First-principles data

Q: What does r²SCAN with HSE06 band edges give for O_As in CuAu-ordered GaAs0.5P0.5 (in the growth that favours it most)?
A: The formation energy with Fermi level at valence band top (charge +1) is 1.37 eV, the formation energy with Fermi level at valence band top (charge 0) is 2.39 eV and the formation energy with Fermi level at valence band top (charge -1) is 3.16 eV.

Task: estimate the r²SCAN+U result for BaBiCoO4 (space group P-1).
Answer: gap slope with pressure -48.9 meV/GPa, theoretical gap slope with log volume 1.11 eV, theoretical least direct gap slope with log volume 1.01 eV, log moment slope with log volume 0.02 and hydrostatic bulk modulus 22.8 GPa

Task: estimate the DFT (r2SCAN) result for Ti2Ni2SnSb (titanium nickel tin antimonide) (space group I-42d) (at 600 K) (remark: metallic, and in good metals electrons carry most of the heat; the lattice part leaves out scattering by electrons, so may be too high).
Answer: lattice thermal conductivity 6.0 W/(m K), isotopically pure lattice thermal conductivity 6.1 W/(m K), lattice thermal conductivity in 100 nm grains 4.2 W/(m K), lattice thermal diffusivity 2.5 mm²/s, isochoric heat capacity 2.37 MJ/(m³ K) and heat capacity weighted anharmonic linewidth percent of frequency 1.5

Q: What does HSE06 + spin-orbit coupling give for n-type carriers in AlZrSbO6 (space group P42nm)?
A: The highest power factor over relaxation time (with a coefficient of at least 100 microvolt per K, 600 K) is 15 ×10¹⁰ W/(m K² s).

Task: estimate the DFT (r2SCAN) result for the (112) surface of La5AgS8 (space group I-4).
Answer: surface energy 0.67 J/m²

Q: What does DFT (r2SCAN) give for Sn2GePb5 (space group Cmm2)?
A: The formation energy is 0.16 eV per atom.

Task: estimate the hybrid DFT (HSE06) result for double perovskite Ba2LuTaO6 (remark: doubtful: two programs disagree under PBEsol).
Answer: lowest optical phonon at the zone centre (negative if imaginary) -46.11 cm⁻¹

Q: What does HSE06 + spin-orbit coupling give for HgCd2Se2S (space group Cmc21)?
A: The undoped Seebeck coefficient (a, 600 K) is -746 μV/K, the undoped Seebeck coefficient (a, 900 K) is -490 μV/K, the undoped Seebeck coefficient (b, 600 K) is -733 μV/K, the undoped Seebeck coefficient (b, 900 K) is -485 μV/K, the undoped Seebeck coefficient (c, 600 K) is -784 μV/K and the undoped Seebeck coefficient (c, 900 K) is -516 μV/K.

Q: What does an estimate of Ce³⁺'s light (PBEsol ΔSCF and a learned potential's force constants) give for Ca4ZnO5 (calcium zinc oxide) (space group I4)?
A: The estimated Stokes shift of Ce³⁺ is 0.30 eV and the estimated width of each of Ce³⁺'s two emission bands at 300 K is 233 meV.

Task: estimate the DFT (PBEsol) result for an Y5GeTe4(001) slab (space group I4/m) (12.0 Å film).
Answer: surface energy 0.51 J/m²

Q: What does r²SCAN+rVV10 give for Cs5NaBr6 (cesium sodium bromide) (space group C2/m)?
A: The energy above hull is 70 meV/atom, the cohesive energy is 3.11 eV/atom and the density is 3.75 g/cm³.

Task: estimate the rVV10 result for C4H6N6O3 (space group C2/c) (at 4 GPa).
Answer: theoretical band gap 2.02 eV

Q: What does r²SCAN+U give for NaCoScCl6 (space group P-31c)?
A: The theoretical band gap is 3.42 eV.

Task: estimate the rSCAN result for AgMnCdAlO4 (space group I-4).
Answer: density of states within about 0.4 eV of the Fermi level 0.285 states/eV per atom, spin polarisation near the Fermi level 98.30 % and largest spin moment on one atom 4.432 μB

Task: estimate the r²SCAN+rVV10 result for Ce4UO8S2 (space group R-3m).
Answer: magnetisation 0.097 T and spin polarisation at Fermi level 100 %

Q: What does DFT (PBEsol) give for the Mn-Pt-Cu compound MnPtCu2 (space group I4/mmm) (spins up-up-down)?
A: The mean distance to the nearest neighbour is 2.611 Å.

Q: What does DFT (r2SCAN) give for YCoAl11 (space group C2/m)?
A: The elastic constant (C44) is 48.3 GPa, the elastic constant (C55) is 46.5 GPa, the elastic constant (C66) is 44.9 GPa, the elastic constant (C15) is -0.9 GPa, the elastic constant (C25) is -12.3 GPa and the elastic constant (C35) is 5.3 GPa.

Task: estimate the r²SCAN+rVV10 result for Pm-3n V3Sn(110) on P4mm BaTiO3(110).
Answer: shortest distance across 1.85 Å and interface dipole 0.17 eV

Task: estimate the hybrid DFT (HSE06) result for a (010) slab of CaMg2Ga2N4 (calcium magnesium gallium nitride) (space group Cm) (CaMg2Ga2N4 termination above CaMg2Ga2N4, from the bulk band edges).
Answer: surface ionization energy 5.19 eV

Q: What does DFT (r2SCAN) give for CuCd2F8 (copper cadmium fluoride) (space group C2/m)?
A: The net magnetic moment is 0.00 μB per atom.

Task: estimate the DFT (r2SCAN) result for Ti4CuRh (space group P4/mmm).
Answer: volume 15.3 Å³ per atom

Task: estimate the r²SCAN+rVV10 result for K2Pb2USe6 (potassium lead uranium selenide) (space group C2/m).
Answer: field gradient Vzz (K) -0.90 ×10²¹ V/m², field gradient's asymmetry (K) 0.68, quadrupole coupling size (K) 1.31 MHz, highest NQR line (K) 0.704 MHz, field gradient Vzz (Pb) 4.97 ×10²¹ V/m² and field gradient's asymmetry (Pb) 0.93

Task: estimate the r²SCAN + spin-orbit coupling result for CdAl4As4S (space group R3m).
Answer: undoped conductivity over relaxation time (a, 900 K) 7.8e-05 ×10¹⁸ per Ω m s and undoped conductivity over relaxation time (c, 900 K) 2.8e-05 ×10¹⁸ per Ω m s

Task: estimate the r²SCAN+rVV10 result for Pm-3m SrTiO3(110) on R3c BiAlO3(11-20).
Answer: shortest distance across 1.90 Å